1. ZnV2O6 (C2): DD-r2SCANH (remark: doubtful: the cell's symmetry or starting geometry may have kept it from a lower structure) theoretical direct band gap 4.829 eV [experimental value: ZnV2O6 (C2/m): smallest direct gap = 2.6 eV (powder, diffuse reflectance)]